Computed values

| crystal | symmetry | system | functional | remark | result | expt. |
|---|---|---|---|---|---|---|
| trigonal CaRu2S6 | P-31m | - | SevenNet-0 (machine-learned potential) | - | average volume per atom 19 Å³/atom | - |
| monoclinic C20H16N2 | P21 | - | r²SCAN+rVV10 | - | ΔE_hull 193 meV atom⁻¹; cohesive energy (E_coh) 5.26 eV atom⁻¹; density ρ 1.31 g cm⁻³ | - |
| δ1-molybdenum mononitride | - | - | r2SCAN meta-GGA | - | average volume per atom 10 Å³/atom | MoN (P63mc): volume 10.01 Å³/atom (diffraction) |
| orthorhombic AgHfInS4 | Imma | - | r2SCAN meta-GGA | - | hydrostatic bulk modulus 73.3 GPa | - |
| hexagonal In2P2Sr | P63/mmc | - | GGA-PBEsol | - | calculated min. direct gap 0.314 eV | - |
| roquesite (copper indium disulfide) | - | valence-band holes | r²SCAN with spin–orbit coupling | The undoped crystal's own electrons and holes change the coefficient by 10 μV/K or more up to 10¹⁹ per cm³ at 600 K and up to 10²⁰ at 900 K, and the second set's often at heavier doping and lower temperature too. Those values, of which some even have their sign reversed, hang on the gap, and on giving electrons and holes the same relaxation time. r2SCAN usually makes a gap too narrow. HSE06 gives these bands a gap of 1.19 eV | S at carrier concentration 1e+18 cm⁻³ and T = 900 K -126 uV/K; S at carrier concentration 1e+19 cm⁻³ and T = 900 K 43 uV/K; S at carrier concentration 1e+20 cm⁻³ and T = 900 K 348 uV/K; S at carrier concentration 1e+21 cm⁻³ and T = 900 K 181 uV/K | - |
| cubic Ru2ScSn | Fm-3m | - | r2SCAN meta-GGA | - | average volume per atom 16 Å³/atom | - |
| tetragonal barium indium oxide | P4/mmm | - | r²SCAN with spin–orbit coupling | The undoped crystal's own electrons and holes change the coefficient by 10 μV/K or more up to 10¹⁸ per cm³ at 600 K and up to 10¹⁹ at 900 K, and the second set's often at heavier doping and lower temperature too. Those values, of which some even have their sign reversed, hang on the gap, and on giving electrons and holes the same relaxation time. r2SCAN usually makes a gap too narrow. HSE06 gives these bands a gap of 1.45 eV | undoped conductivity σ divided by scattering time τ at 600 K 0.0060 ×10¹⁸ per Ω m s; undoped conductivity σ divided by scattering time τ at 900 K 0.11 ×10¹⁸ per Ω m s | - |
| hexagonal ClNPr2 | P63/mmc | - | vdW-DF3-opt2 | - | density ρ 6.65 g cm⁻³; formation energy with respect to competing phases -56 meV atom⁻¹; N(EF) 0.23 per eV per atom | - |
| P21212 As2SO6(001) grown on P42/mnm SnO2(101) | - | - | r²SCAN+rVV10 with HSE06 band edges | - | VBM of As2SO6 relative to SnO2 1.02 eV; CBM of As2SO6 relative to SnO2 3.89 eV | - |
| rhombohedral As4In5Sb | R3m | P = 1 GPa | r2SCAN meta-GGA | - | lowest zone-center optical phonon frequency (negative if imaginary) 28.07 cm-1 | - |
| triclinic B2BiMnO6 | P-1 | calculated at 600 K | r²SCAN+U | - | 50% thermal conductivity accumulation frequency 65 cm-1; 90% thermal conductivity accumulation frequency 378 cm-1 | - |
| alpha-PbO2-type SnO2 | Pbcn | electrons | r²SCAN with spin–orbit coupling | - | maximum power factor divided by relaxation time at 300 K 1.9 ×10¹⁰ W/(m K² s); maximum power factor divided by relaxation time at 600 K 5.2 ×10¹⁰ W/(m K² s); maximum power factor divided by relaxation time at 900 K 9.4 ×10¹⁰ W/(m K² s) | - |
| BaGaAlO4 | C2 | - | r²SCAN with spin–orbit coupling | - | valence-band spin splitting Δv 0.00 meV; spin splitting of the conduction band 0.00 meV | - |
| tetragonal Au2Pd3Ti3 | P4/mmm | - | r2SCAN meta-GGA | - | B0 172 GPa | - |
| monoclinic SbSc4SnTe2 | P2/m | - | r²SCAN+rVV10 | - | mean Bader basin volume V_Bader of Sc 12.4 Å³; mean Bader basin volume V_Bader of Sn 37.8 Å³; mean Bader basin volume V_Bader of Sb 38.1 Å³; mean Bader basin volume V_Bader of Te 38.4 Å³ | - |